Simulation summary

At the r2SCAN level, Ca3LaAl8 (No. 160) shows an interband imaginary permittivity ε″ at 3 eV of 13 and an interband imaginary permittivity ε″ at 5 eV of 5.4. According to r²SCAN+rVV10, CdTe2 (No. 205) has a bulk modulus K of 47 GPa. At the optB86b-vdW level, a neutral tellurium vacancy (V_Te) (site 5 of 9) in Zn10STe9 (No. 1) (40-atom cell) shows a computed largest Eg near the Fermi energy of 0.738 eV and a computed E_LUMO − E_HOMO of 0.738 eV. At the HISS+SOC level, SrCaRhGa (No. 160) shows a computed Eg of 0.00 eV. According to MACE-MPA-0 (machine-learned potential), Pt2NiIrAl6 (No. 156) has an elastic stiffness constant C44 of 78.24 GPa, a ν (Hill average) of 0.294, a longitudinal sound velocity vl (polycrystalline) of 5.449 km s⁻¹, a transverse wave speed cT in a polycrystalline solid of 2.941 km s⁻¹ and a Debye temperature derived from elastic moduli of 390.6 K. At the r²SCAN+U level, GaGeMoO6 (P42nm) (at 600 K) shows an upper cut-off frequency enclosing 50% of the integrated spectral thermal conductivity κ(ω) of 97 cm^-1 and an upper cut-off frequency enclosing 90% of the integrated spectral thermal conductivity κ(ω) of 248 cm^-1. At the r²SCAN+U level, Ni2AuF6 (P21/c) shows a computed lowest direct bandgap of 1.29 eV. According to r²SCAN + spin-orbit coupling, free holes in Au3SnP7 (No. 11) (remark: The undoped crystal's own electrons and holes change the coefficient by 10 μV/K or more up to 10¹⁹ per cm³ at 300 K, up to 10²⁰ at 600 K and up to 10²⁰ at 900 K, and the second set's often at heavier doping and lower temperature too. Those values, of which some even have their sign reversed, hang on the gap, and on giving electrons and holes the same relaxation time. r2SCAN usually makes a gap too narrow. HSE06 gives these bands a gap of 0.47 eV) has a thermopower at 300 K for a doping level of 1e+18 cm⁻³ of 88 μV K⁻¹, a thermopower at 300 K for a doping level of 1e+19 cm⁻³ of 267 μV K⁻¹, a thermopower at 300 K for a doping level of 1e+20 cm⁻³ of 121 μV K⁻¹ and a thermopower at 300 K for a doping level of 1e+21 cm⁻³ of 24 μV K⁻¹. According to r2SCAN, RbZn(SO4)Cl (No. 14) has a modulus of elasticity in shear of 11.5 GPa, an E-modulus of 28.9 GPa, a negative ratio of transverse to axial strain of 0.26, a crystal density of 3.21 g/cm3, a bulk modulus (K) of 18.6 GPa and a universal elastic anisotropy index of 1.1. At the r2SCAN level, Ta2WGa2 (No. 127) shows a DOS at EF with SOC of 0.24 per eV per atom. At the r²SCAN with HSE06 band edges level, interstitial H in RbTmO2 (R-3m) (in the growth that favours it most) shows a formation energy (EF = Eg/2) of 1.19 eV. According to r2SCAN, Mg2VSbO6 (No. 146) has an elastic modulus c15 of 13.5 GPa. According to r²SCAN+rVV10, CoCrSe2 (No. 25) has a net magnetization of 0.00 μB/atom. According to r²SCAN+rVV10, KGdS2 (No. 166) has an elastic modulus c11 of 99.1 GPa, an elastic modulus c12 of 26.4 GPa, an elastic modulus c13 of 26.8 GPa, an elastic modulus c33 of 74.9 GPa, an elastic modulus c44 of 30.5 GPa and an elastic modulus c14 of 10.6 GPa. According to HSE06, CuZn2AlSe4(110) surface (No. 121) (terminated by CuAlSe2 over Zn2Se2, from the bulk band edges) has a surface electron affinity (EA) of 3.71 eV. At the HSE06 level, Na2MnTiF8 (No. 65) shows a maximum magnitude of the atomic-sphere moment μ(Mn) of 4.05 μB. According to r²SCAN+rVV10, CaO(100)/SrBi2Ta2O9(100) has a smallest cross-interface atomic separation of 2.17 angstrom and an interfacial dipole shift of -3.26 eV. At the r2SCAN level, MgCu4P2 (No. 166) shows a modulus of elasticity in shear of 18.5 GPa, an E-modulus of 52.4 GPa, a negative ratio of transverse to axial strain of 0.42, a crystal density of 5.91 g/cm3, a bulk modulus (K) of 102 GPa and a universal elastic anisotropy index of 8.5. According to PBEsol, Ni3Ge (P63/mmc) (+2.4% uniaxial strain along [1-100], other dimensions held) has a lowest zone-centre optic mode frequency (negative when imaginary) of 30.91 cm^-1. At the r2SCAN level, Sc2MgPd2Zn2 (No. 12) shows a Vzz at the Sc nucleus of -2.09 ×10²¹ V/m², an EFG asymmetry parameter η at the Sc site of 0.12, a magnitude of e²qQ/h at the Sc site of 11.1 MHz, a max. NQR freq. (Sc) of 2.37 MHz, a Vzz at the Mg nucleus of 2.92 ×10²¹ V/m² and an EFG asymmetry parameter η at the Mg site of 0.23. According to r2SCAN, AgGaCr4Se8 (F-43m) has an arithmetic mean of the phonon frequencies of 173 cm^-1, a Debye temperature from the mean phonon frequency of 332 K, a maximum phonon gap of 16 cm^-1, a zero-point vibrational energy of 32.2 meV per atom and a specific heat cv at 298 K of 0.321 J/g·K. According to HSE06@PBE, BaAl2ZrO6 (No. 14) (at 2.5 GPa) has a computed minimum direct band gap of 5.798 eV. At the r²SCAN+U+rVV10 level, AgV2Br6 (No. 162) shows an average volume of silver atoms by Bader partitioning of 20.0 Å³, an average volume of vanadium atoms by Bader partitioning of 11.1 Å³ and an average volume of bromine atoms by Bader partitioning of 31.6 Å³. According to PBEsol, MoSe2 (No. 187) has a computed minimum direct band gap of 1.541 eV. Measurements on MoSe2 (P63/mmc) find a smallest direct gap of 1.47 eV (single crystal, optical absorption).